Simulation summary

GLLB-SC run on trigonal Hf2N2S (space group P-3m1, #164), at 6 GPa finished: calculated direct band gap = 3.084 eV
PBEsol run on orthorhombic chromium(III) tantalate (CrTaO4) (space group Pmn21, #31), spins alternating (001) planes finished: calculated direct band gap = 0.358 eV [measured: CrTaO4 (alloy, P42/mnm): band gap 2.82 eV (UV-vis diffuse reflectance)]
the Bethe-Salpeter equation (on r2SCAN's bands) run on orthorhombic VNa2O2N (space group Cmc21, #36) finished: S1 exciton binding energy (BSE) = 1.432 eV, first bright exciton energy above S1 = 0.000 meV, energy of the first non-dark singlet exciton relative to the lowest singlet = 0.000 meV, total oscillator strength f_tot of the first bright exciton = 2.42 per nm³, lowest bright exciton oscillator strength for optimally polarised light = 7.3 per nm³, singlet–triplet energy gap ΔEST = 128.6 meV
HSE06 run on orthorhombic Zn3SeS2 (space group Imm2, #44) finished: calculated band gap Eg = 2.83 eV
r2SCAN+D4 run on Ag3BiS3 (space group R-3) finished: crystallographic density Dx = 6.16 g cm⁻³, decomposition energy ΔEd (compound minus competing phases) = 110 meV/atom
r2SCAN run on tetragonal IrMnHf2 (space group P4/mmm, #123) finished: heat of formation = -0.58 eV atom⁻¹
PBE run on trigonal AlBNP (space group P3m1, #156), +0.8% biaxial strain in the (0001) plane finished: V/N = 11.8 Å^3/atom
r2SCAN run on tetragonal In4Y3Eu (space group I4/mmm, #139) finished: compression modulus = 56 GPa
r2SCAN+rVV10 run on monoclinic ZnBr3Cl (space group C2/c, #15) finished: heat of formation = -0.70 eV atom⁻¹
PBE run on AuCu3-type In3Y (space group Pm-3m, #221), -4.5% biaxial strain in the (001) plane finished: near-Fermi-level density of states (DOS, window half-width ≈ 0.2 eV) = 0.534 states/eV per atom, elastic strain energy = 44.60 meV/atom, mean in-plane normal stress in the tension-positive convention = -5.527 GPa
r2SCAN+rVV10 run on Zr2VCN2 (space group P3m1), on the lattice of Ti2VCN2 finished: near-Fermi-level density of states (DOS, window half-width ≈ 0.2 eV) = 0.302 states/eV per atom
r2SCAN+rVV10 run on tetragonal Au2NaRb (space group I4/mcm, #140) finished: net spin moment = 0.00 μB per atom
rigid-ion Morse (force field) run on cubic dicopper oxide (Cu2O) (space group Pn-3m, #224), +2.4% biaxial strain in the (001) plane, other dimensions held finished: frequency of the lowest Γ-point optical mode (negative values denote imaginary frequencies) = 55.60 cm-1
r2SCAN+rVV10 run on cubic Sn19Ga4Rb4 (space group P-43n, #218) finished: crystallographic density Dx = 5.51 g cm⁻³, decomposition energy ΔEd (compound minus competing phases) = -19 meV/atom, cohesive energy (E_coh) = 3.25 eV atom⁻¹
r2SCAN run on trigonal MoVNbTiC4 (space group P3m1, #156) finished: V/N = 10.1 Å^3/atom
HSE06+D3 run on orthorhombic LuSBr (space group Pmmn, #59) finished: calculated minimum vertical gap between the valence and conduction bands = 3.75 eV, crystallographic density Dx = 5.90 g cm⁻³, decomposition energy ΔEd (compound minus competing phases) = 1 meV/atom [measured: density 5.67 g/cm³ (FeOCl type, X-ray density)]
r2SCAN run on rhombohedral GaIn3P4 (space group R3m, #160) finished: crystallographic density Dx = 4.590 g cm⁻³, average distance from each atom to its closest neighbor = 2.478 Å, length of lattice vector a = 4.095 Å, c-axis length = 40.22 Å, mean P-site bond distance (CN = 4) = 2.510 Å
HSE06 run on tetragonal CuMgCsC4 (space group I-4m2, #119) finished: calculated band gap Eg = 3.57 eV
r2SCAN+rVV10 run on KMo3Se3 (space group P63/m), wavelength: 633, thickness: 10 finished: lowest principal plasma energy = 0.04 eV, photon-energy span of the optically clear window above the lowest-lying plasmon mode = 1.10 eV, optical reflectivity at a wavelength of 633 nm = 35 %, LSPR quality factor −ε′/ε″ (λ = 633 nm) = 0.00, L* value = 69, a* (+ red, − green) = -2
r2SCAN run on orthorhombic CdBa2As2 (space group Cmc21, #36) finished: calculated direct band gap = 0.873 eV
PBE+D3(BJ) run on monoclinic Bi2BrI5 (space group Cm, #8), 2D sheet, 1 layer finished: cleavage energy = 0.19 J/m²
HSE06 run on tetragonal lithium zinc antimonide (LiZnSb) (space group P4/nmm, #129) finished: calculated band gap Eg = 0.24 eV
PBE run on CaPd2O4 (space group Cmcm), no spin finished: heat of formation = -1.08 eV atom⁻¹
r2SCAN run on tetragonal Au4Os6Hf8K (space group P4/mmm, #123) finished: V/N = 20.3 Å^3/atom
r2SCAN run on Hg16Pb7Se5 (space group P4/mmm) finished: net spin moment = 0.00 μB per atom
r2SCAN run on spinel V2MnO4 (remark: the magnetic order is undecided) finished: μ0M = 0.46 T [measured: saturation moment per atom 0.293 μB (spinel)]
r2SCAN run on monoclinic CuAgCaO4 (space group C2/c, #15) finished: net spin moment = 0.00 μB per atom
rev-vdW-DF2 run on trigonal boron monoarsenide (BAs) (space group P3m1, #156), 2D sheet, 3 layers finished: cleavage energy = 0.34 J/m²
r2SCAN run on orthorhombic CdLi2SiO4 (space group Pmn21, #31) finished: ε(0) = 6.9
LDA run on trigonal AlNi2 (space group P-3m1, #164), -1% biaxial strain in the (11-20) plane finished: length of lattice vector a = 3.916 Å, c-axis length = 4.810 Å, crystallographic density Dx = 7.442 g cm⁻³, average distance from each atom to its closest neighbor = 2.354 Å, smallest first-neighbour distance of nickel = 2.328 Å, longest Ni–neighbour distance in the first coordination sphere = 2.908 Å
PBE run on hexagonal Al2SiC3 (space group P63mc, #186) finished: calculated band gap Eg = 0.78 eV
PBE run on Rb2ThF6 (space group P-62m) finished: crystallographic density Dx = 5.26 g cm⁻³, decomposition energy ΔEd (compound minus competing phases) = -64 meV/atom, cohesive energy (E_coh) = 5.22 eV atom⁻¹